{"compound": "Y6CoTe5", "space_group": "C2/m", "method": "r2SCAN+rVV10", "calculated band-gap energy [eV]": 0.00}
{"compound": "MgCr3(SO4)3(SeO4)3", "space_group": "P1", "method": "r2SCAN+U", "calculated Eg (direct) [eV]": 0.27}
{"compound": "Tl2PbV3F12", "space_group": "C2/m", "method": "r2SCAN+U", "volume per atom [Å^3/atom]": 15.8}
{"compound": "BaAl2TeO6", "space_group": "C2/c", "system": "at 600 K", "method": "r2SCAN", "median free path of the heat carriers [nm]": 7.5, "median speed of heat-carrying phonons [km/s]": 2.7, "median lifetime of heat-carrying phonons [ps]": 3.1}
{"compound": "TaGe", "space_group": "I41md", "method": "PBEsol", "min. optical phonon freq. at Γ (imag. as negative) [cm-1]": 93.68}
{"compound": "TiNb5Rh6", "space_group": "Immm", "method": "r2SCAN", "imaginary dielectric function ε2 (interband only) at 3 eV": 23, "imaginary dielectric function ε2 (interband only) at 5 eV": 14}
{"compound": "cinnabar (HgS)", "method": "vdW-DF-C09", "volume per atom [Å^3/atom]": 21.8, "measured": "volume = 23.55 Å³/atom (diffraction)"}
{"compound": "Mg4LaZn", "space_group": "P4/mmm", "method": "AM05", "volume per atom [Å^3/atom]": 23.0}
{"compound": "CdHg4Se2Te3", "space_group": "I-4m2", "method": "r2SCAN", "lattice constant a [Å]": 4.554, "length of lattice vector c [Å]": 31.84, "ρ_calc [g/cc]": 7.320, "mean NN distance [Å]": 2.756, "closest atom–atom distance [Å]": 2.711}
{"compound": "PrOBr", "space_group": "P4/nmm", "method": "r2SCAN+rVV10", "average phonon frequency of the Pr atoms [cm-1]": 138, "average phonon frequency of the O atoms [cm-1]": 407, "average phonon frequency of the Br atoms [cm-1]": 109}
{"compound": "PbSn2ZnTe4", "space_group": "P4mm", "system": "at 2 GPa", "method": "r2SCAN", "lattice constant a [Å]": 4.394, "length of lattice vector c [Å]": 12.35, "ρ_calc [g/cc]": 7.104, "mean NN distance [Å]": 2.969, "minimum distance from Sn to its nearest neighbors [Å]": 2.927, "distance from tin to the furthest atom in its first coordination sphere [Å]": 3.418}
{"compound": "hexagonal GaS", "system": "Cl atom occupying a S lattice site (ClS)", "method": "r2SCAN+rVV10 with HSE06 band edges", "(0/+) level relative to the valence band maximum [eV]": 1.57, "(0/+) level's depth below the conduction band minimum [eV]": 0.83, "(−/0) level relative to the valence band maximum [eV]": 1.70, "(−/0) level's depth below the conduction band minimum [eV]": 0.70}
{"compound": "NaAgGa2Te4", "space_group": "I-4", "system": "-2.25% biaxial strain in the (001) plane, other dimensions held", "method": "GLLB-SC", "calculated Eg^dir [eV]": 1.689}
{"compound": "MgAgAl4", "space_group": "C2/m", "method": "r2SCAN", "reflectance trough wavelength [nm]": 630, "reflectivity at the dip wavelength [%]": 77}
{"compound": "La3RuCu", "space_group": "C2/m", "method": "r2SCAN", "imaginary dielectric function ε2 (interband only) at 0.5 eV": 71, "imaginary dielectric function ε2 (interband only) at 0.75 eV": 51, "imaginary dielectric function ε2 (interband only) at 1 eV": 42, "imaginary dielectric function ε2 (interband only) at 1.25 eV": 38, "imaginary dielectric function ε2 (interband only) at 1.5 eV": 31, "imaginary dielectric function ε2 (interband only) at 2 eV": 24}
{"compound": "Pb3MgS4", "space_group": "P4/mmm", "system": "+3% biaxial strain in the (001) plane", "method": "SCAN0", "calculated Eg^dir [eV]": 1.788}